Simulation summary

Within r²SCAN with HSE06 band edges, O vacancy in BaLa2O4 [Pnma] (site 4c at 0.49 0.25 0.28, in the growth that favours it most) (remark: further charges may be stable) is found to have a formation energy with Fermi level in mid gap of -1.60 eV.

BGeSiOx glass (B:Ge:Si = 44:36:20) was studied in r²SCAN+rVV10 (remark: a learned potential made the glass), where its harmonic heat capacity (500 K) equals 0.827 J/(g K) and its harmonic heat capacity (600 K) equals 0.883 J/(g K).

Within DFT (r2SCAN), LuSn2 [Cmcm] is found to have a vibrational free energy (50 K) of 17 meV/atom, a vibrational free energy (100 K) of 10 meV/atom, a vibrational free energy (200 K) of -19 meV/atom, a vibrational free energy (298 K) of -60 meV/atom, a vibrational free energy (600 K) of -230 meV/atom and a vibrational free energy (1000 K) of -516 meV/atom.

Ce2PuO4Te [P4/mmm] was studied in r²SCAN+U, where its plasma frequency equals 0.42 eV, its rms Fermi velocity equals 0.71 ×10⁵ m/s, its resistivity times mean free path equals 230 ×10⁻¹⁶ Ω m², its lowest plasma frequency equals 0.32 eV, its highest plasma frequency equals 0.57 eV and its resistivity times mean free path along best axis equals 140 ×10⁻¹⁶ Ω m².

The (001) surface of Pd8AuZn2 [C2/m] (film thickness 5.9 Å) was studied in DFT (r2SCAN), where its calculated band gap equals 0.0 eV.

Within DFT (r2SCAN), ZnRhPuO6 [P-31c] is found to have a volume of 12 Å³/atom.

SiGeO4 [Cc] (+0.8% biaxial strain in the (001) plane) was studied in HSE06+BSE, where its binding energy of the lowest direct exciton equals 1.390 eV and its refractive index at 589 nm with excitons equals 1.613.

Within r²SCAN with the coupling to phonons, CaRu2As2 [I4/mmm] is found to have a Sommerfeld coefficient γ in r2SCAN, with any correction for spin-orbit coupling of 4.04 mJ/(mol K²).

Within DFT (LDA), Au5SnAs2 [Immm] (remark: doubtful: it includes the strain energy of another functional's geometry) is found to have a formation energy of 0.1 eV/atom.

CaScO(BO3) [Pnma] was studied in DFT (r2SCAN), where its volume equals 12 Å³/atom. As measured, it has a volume of 11.65 Å³/atom (296 K, diffraction).

Within r²SCAN+U, Sr2La2MgMnO8 [C2/m] is found to have a field gradient Vzz (Mg) of 2.99 ×10²¹ V/m², a field gradient's asymmetry (Mg) of 0.90, a quadrupole coupling size (Mg) of 14.4 MHz, a highest NQR line (Mg) of 3.86 MHz, a field gradient Vzz (Mn) of 4.64 ×10²¹ V/m² and a field gradient's asymmetry (Mn) of 0.63.

Sr3NbAs3O [Pnma] was studied in r²SCAN+rVV10 shifted to the HSE06 gap, where its refractive index at 589 nm (along a) equals 2.87, its refractive index at 589 nm (along b) equals 4.24 and its refractive index at 589 nm (along c) equals 4.18.

marcasite-type OsTe2 was studied in DFT (r2SCAN), where its nearest neighbours (Os–Te) equals 2.64 Å.

monoclinic Ni3Sn4(100) on TiO2(112) (I41/amd) was studied in r²SCAN+rVV10, where its shortest distance across equals 1.83 Å.

Within MACE-MPA-0 (machine-learned potential), the (110) surface of ordered Zr0.2Ti0.8Fe [P4/mmm] (film thickness 4.2 Å) is found to have a surface energy of 2.1 J/m2.

Within r²SCAN+U+rVV10, Cs2WBr4F2 [C2/m] is found to have a mean Bader basin volume (Cs) of 36.8 Å³, a mean Bader basin volume (W) of 13.3 Å³, a mean Bader basin volume (Br) of 36.5 Å³ and a mean Bader basin volume (F) of 17.5 Å³.

Ba8AuBi5 [I-4] was studied in r²SCAN+rVV10, where its mean Bader charge (Ba) equals 1.24 e, its mean Bader charge (Au) equals -1.01 e and its mean Bader charge (Bi) equals -1.78 e.

Ag2PSe4 [Cmcm] was studied in DFT (r2SCAN), where its vibrational free energy (50 K) equals 24 meV/atom, its vibrational free energy (100 K) equals 16 meV/atom, its vibrational free energy (200 K) equals -13 meV/atom, its vibrational free energy (298 K) equals -53 meV/atom, its vibrational free energy (600 K) equals -219 meV/atom and its vibrational free energy (1000 K) equals -499 meV/atom.

Within r²SCAN + spin-orbit coupling, NaSrAs [P-62m] is found to have a undoped conductivity over relaxation time (a, 900 K) of 0.00033 ×10¹⁸ per Ω m s and a undoped conductivity over relaxation time (c, 900 K) of 0.00075 ×10¹⁸ per Ω m s.

Within DFT (r2SCAN), CdGeN2 [Pna21] is found to have a rms displacement along one axis at 298 K (Cd) of 0.079 Å, a rms displacement along one axis at 298 K (Ge) of 0.058 Å and a rms displacement along one axis at 298 K (N) of 0.071 Å.

Within DFT (r2SCAN), LaBe3P3 [Pnma] is found to have a mean Bader charge (La) of 1.71 e, a mean Bader charge (Be) of 1.60 e and a mean Bader charge (P) of -2.17 e.

The (011) surface of La4Au3Ge [Pmm2] (ending in half a plane of Au over La, La and Ge and, on the other side, ending in half a plane of Au over Au, La, La and Au) was studied in DFT (r2SCAN), where its mean surface energy equals 1.07 J/m² and its mean tensile surface stress averaged over directions equals 0.4 N/m.

Within DFT (r2SCAN), alpha-Cs2MoO4 [Pnma] is found to have an elastic constant (C11) of 43.3 GPa, an elastic constant (C12) of 13.6 GPa, an elastic constant (C13) of 14.7 GPa, an elastic constant (C22) of 30.9 GPa, an elastic constant (C23) of 15.8 GPa and an elastic constant (C33) of 35.3 GPa.

BaCu2Ge [C2/m] was studied in SevenNet-l3i5 (machine-learned potential), where its shear modulus (Hill average) equals 19.74 GPa, its Young's modulus (Hill average) equals 52.81 GPa, its elastic constant C11 equals 116.6 GPa, its elastic constant C12 equals 44.11 GPa, its elastic constant C13 equals 32.21 GPa and its elastic constant C33 equals 63.41 GPa.

Within DFT (r2SCAN), Ca2NiAl4Ge2 [I4/mmm] is found to have a field gradient's asymmetry (Al) of 0.75, a quadrupole coupling size (Al) of 11.0 MHz, a highest NQR line (Al) of 3.02 MHz, a field gradient Vzz (Ge) of 0.66 ×10²¹ V/m², a field gradient's asymmetry (Ge) of 0.00 and a quadrupole coupling size (Ge) of 3.11 MHz.

Within r²SCAN+rVV10, I4/mcm Mo5Si3(100) on P41212 Ti5Si4(001) is found to have a work of separation of 4.69 J/m², a shortest distance across of 2.49 Å and a contact potential of 0.21 eV.

Within DFT (r2SCAN), the (010) surface of Li3La2V4O12 [Cmmm] is found to have a surface energy of 0.9 J/m2.

GeSbP [Pm] was studied in r²SCAN+rVV10 shifted to the HSE06 gap, where its calculated onset above band gap equals 0.13 eV, its onset of direct absorption at 10 per μm equals 1.85 eV, its direct absorption at 589 nm equals 22 per μm and its efficiency of an ideal solar cell 0.5 μm thick by direct absorption equals 15.2 %.

KVO3 [Pbcm] was studied in DFT (r2SCAN), where its energy above hull equals 0.0 meV/atom, its cohesive energy equals 5.35 eV/atom and its density equals 2.93 g/cm³. In the lab, it shows a density of 2.848 g/cm³ (orthorhombic, calculated from measured cell, X-ray density).

Within DFT (r2SCAN), V3Ag [Cmmm] is found to have a reflectance (450 nm) of 53 %, a reflectance (550 nm) of 56 %, a reflectance (633 nm) of 59 % and a reflectance (650 nm) of 60 %.

Within r²SCAN+rVV10, Sb4Te2S [R-3m] is found to have a states at the Fermi level per eV per atom of its element (Sb 5s) of 0.001, a states at the Fermi level per eV per atom of its element (Sb 5p) of 0.009, a states at the Fermi level per eV per atom of its element (Te 5s) of 0.002, a states at the Fermi level per eV per atom of its element (Te 5p) of 0.006 and a states at the Fermi level per eV per atom of its element (S 3p) of 0.001.

Within r²SCAN+rVV10, tetragonal WSi2(110) on monoclinic Ga2Se3(010) is found to have a shortest distance across of 2.48 Å and an interface dipole of -0.38 eV.